Computed values

As measured, undoped SrHfO3 (cubic perovskite, Pm-3m) has a band gap of 6.1 eV. A tantalum atom occupying a hafnium lattice site (TaHf) in tetragonal strontium hafnium oxide (doped with 12.5% tantalum) was studied in r2SCANh, where its computed largest energy gap near the Fermi level equals 4.845 eV and its computed occupied-unoccupied gap equals 0.000 eV.

Measurements on undoped KH2PO4 (I-42d) find a band gap of 7.0 eV (298 K). Within HSE06 hybrid DFT, As substituting for P in KH2PO4 [Fdd2] (1 in 4) is found to have a computed largest energy gap near the Fermi level of 6.699 eV and a computed occupied-unoccupied gap of 6.699 eV.

Within HSE06 hybrid DFT, In2SeS [#187] is found to have a computed largest energy gap near the Fermi level of 1.290 eV and a computed occupied-unoccupied gap of 1.290 eV.

Within DFT-LDA, a neutral silicon vacancy (VSi) in K2SiAs2 [#72] (supercell of 30 atoms) is found to have a computed largest energy gap near the Fermi level of 0.232 eV and a computed occupied-unoccupied gap of 0.232 eV.

Within HSE06+D3(BJ), Zr2PtS6 [#164] is found to have a computed largest energy gap near the Fermi level of 1.204 eV and a computed occupied-unoccupied gap of 1.204 eV.

A potassium atom occupying a cesium lattice site (KCs) in Cs2ThCl6 [#225] (1-in-8 replacement) was studied in MN12-SX, where its computed largest energy gap near the Fermi level equals 6.138 eV and its computed occupied-unoccupied gap equals 6.138 eV.

Within r2SCAN+D3(BJ), Sr2ZnS3 [#62] is found to have a computed largest energy gap near the Fermi level of 2.806 eV and a computed occupied-unoccupied gap of 2.806 eV.

A neutral calcium vacancy (VCa) in BaCaSbBr [#166] (supercell of 32 atoms) was studied in PBE0, where its computed largest energy gap near the Fermi level equals 1.597 eV, its net spin magnetic moment per cell equals 2 μB and its largest atomic spin magnetic moment equals 0.365 μB.

A gold atom occupying a magnesium lattice site (AuMg) in Mg2CdZn2O5 [#119] (1-in-10 replacement) was studied in HISS (remark: doubtful), where its computed largest energy gap near the Fermi level equals 1.425 eV.

Ga3Al2B10P15 [#1] (short dopant–dopant distance) was studied in r2SCAN meta-GGA, where its computed largest energy gap near the Fermi level equals 0.972 eV and its computed occupied-unoccupied gap equals 0.972 eV.

Within HSE06 hybrid DFT, S substituting for Se (site 2 of 3) in a sheet of Hf2PtSe3Te3 (1 in 9) is found to have a computed largest energy gap near the Fermi level of 0.963 eV and a computed occupied-unoccupied gap of 0.963 eV.

Within DFT-LDA, a selenium atom occupying a sulfur lattice site (SeS) (site 3 of 4) in LiMoS2 [#2] (1-in-24 replacement) is found to have a computed largest energy gap near the Fermi level of 0.944 eV and a computed occupied-unoccupied gap of 0.944 eV.

Experimentally, undoped SiC (6-layer polytype, P63mc) has a band gap of 3.02 eV (an indirect gap, less the exciton's binding energy, at 4.2 K, by photoluminescence). An iron atom occupying a silicon lattice site (FeSi) (site 3 of 3) in 6H-carborundum (1-in-24 replacement) was studied in DFT-LDA (remark: doubtful), where its computed largest energy gap near the Fermi level equals 0.641 eV.

Within rev-vdW-DF2, orthorhombic distrontium silicide is found to have a computed largest energy gap near the Fermi level of 0.241 eV and a computed occupied-unoccupied gap of 0.241 eV.

Within HSEsol, a niobium atom occupying a molybdenum lattice site (Nb_Mo) (next to 4 Se and 2 Te) in a sheet of Mo2VSe5Te (1-in-6 replacement) is found to have a computed largest energy gap near the Fermi level of 0.632 eV, a computed occupied-unoccupied gap of 0.632 eV, a net spin magnetic moment per cell of 2 μB and a largest atomic spin magnetic moment of 1.248 μB.

Neutral interstitial hydrogen (H_i) in Ga4GeSiO10 [#2] (supercell of 32 atoms) was studied in r2SCAN meta-GGA, where its computed largest energy gap near the Fermi level equals 3.517 eV and its computed occupied-unoccupied gap equals 0.000 eV.

In experiments on MgZn2O3 (alloy, P63mc), the band gap is 3.99 eV (film, optical transmission). Within r2SCANh, a neutral Mg vacancy (site 2 of 2) in MgZn2O3 [Pm] (24-atom cell) is found to have a computed largest energy gap near the Fermi level of 1.798 eV, a net spin magnetic moment per cell of 2 μB and a largest atomic spin magnetic moment of 0.464 μB.

A platinum atom occupying a hafnium lattice site (PtHf) in scheelite hafnium germanate (1-in-4 replacement) was studied in DFT-LDA, where its computed largest energy gap near the Fermi level equals 1.737 eV and its computed occupied-unoccupied gap equals 1.737 eV.

A bismuth atom occupying an antimony lattice site (BiSb) (8-fold site) in RaSrCdSb2 [#36] (1-in-12 replacement) was studied in DD-r2SCANH+SOC, where its computed largest energy gap near the Fermi level equals 0.935 eV and its computed occupied-unoccupied gap equals 0.935 eV.

When ZnCo2O4 (Fd-3m) is measured, the optical gap is 2.26 eV (film, optical transmission). Within HSE06 hybrid DFT, a neutral Zn-on-Co antisite in ZnCo2O4 [Fd-3m] (28-atom cell) is found to have a computed largest energy gap near the Fermi level of 2.331 eV, a computed occupied-unoccupied gap of 0.000 eV, a net spin magnetic moment per cell of 1 μB and a largest atomic spin magnetic moment of 0.140 μB.

ErAgW2O8 [#12] was studied in r2SCAN meta-GGA (remark: doubtful), where its computed largest energy gap near the Fermi level equals 2.448 eV.

When undoped Ca2Nb2O7 (phase not stated) is measured, the band gap is 4.3 eV (powder). Within evGW0@r2SCAN, a strontium atom occupying a calcium lattice site (SrCa) in pyrochlore calcium pyroniobate (1-in-8 replacement) is found to have a computed largest energy gap near the Fermi level of 3.313 eV and a computed occupied-unoccupied gap of 3.313 eV.

Within HSE06 hybrid DFT, Cu2MnSiSe4 [#31] is found to have a computed largest energy gap near the Fermi level of 1.876 eV, a computed occupied-unoccupied gap of 1.876 eV and a largest atomic spin magnetic moment of 4.514 μB.

Experimentally, undoped Mg2SiO4 (forsterite, Pnma) has a band gap of 8.8 eV (298 K, approximate value). A hafnium atom occupying a magnesium lattice site (HfMg) in dimagnesium silicate [#227] (1-in-8 replacement) was studied in DFT (PBEsol), where its computed largest energy gap near the Fermi level equals 3.817 eV and its computed occupied-unoccupied gap equals 0.711 eV.

A cesium atom occupying a potassium lattice site (CsK) in RbK2I3 [#71] (1-in-10 replacement) was studied in PBEsol+D3, where its computed largest energy gap near the Fermi level equals 3.847 eV and its computed occupied-unoccupied gap equals 3.847 eV.

Se2Cl [#12] was studied in r2SCAN50, where its computed largest energy gap near the Fermi level equals 3.808 eV and its computed occupied-unoccupied gap equals 3.808 eV.

Experiment gives In0.75Ga0.25P (P63mc) a band gap of 1.6 eV (nanostructure, 10 K, photoluminescence assigned to band-to-band emission). Within r2SCAN meta-GGA, In3GaP4 [#121] is found to have a computed largest energy gap near the Fermi level of 1.252 eV and a computed occupied-unoccupied gap of 1.252 eV.

Within HSE06 hybrid DFT, Cd3HgS2Te2 [Amm2] is found to have a computed largest energy gap near the Fermi level of 0.897 eV and a computed occupied-unoccupied gap of 0.897 eV.

When undoped ZnO (wurtzite, P63mc) is measured, the band gap is 3.2 eV. Within HSE06 hybrid DFT, N substituting for O in rock-salt ZnO [Fm-3m] (25% N) (remark: doubtful: the cells may be in different spin or electronic states, so their differences needn't come from the stated change) is found to have a computed largest energy gap near the Fermi level of 1.065 eV.

Within SOGGA, a cadmium atom occupying a gallium lattice site (CdGa) in GeGa2O4 [#40] (1-in-12 replacement) is found to have a computed largest energy gap near the Fermi level of 2.024 eV and a computed occupied-unoccupied gap of 0.670 eV.

In experiments on ZnAs2 (P21/c), the band gap is 0.9 eV (298 K). Within r2SCAN meta-GGA, zinc diarsenide [#14] is found to have a computed largest energy gap near the Fermi level of 0.520 eV and a computed occupied-unoccupied gap of 0.520 eV.

Within HSE06+D3(BJ), Bi2InSb3Te9 [P3m1] is found to have a computed largest energy gap near the Fermi level of 0.434 eV and a computed occupied-unoccupied gap of 0.434 eV.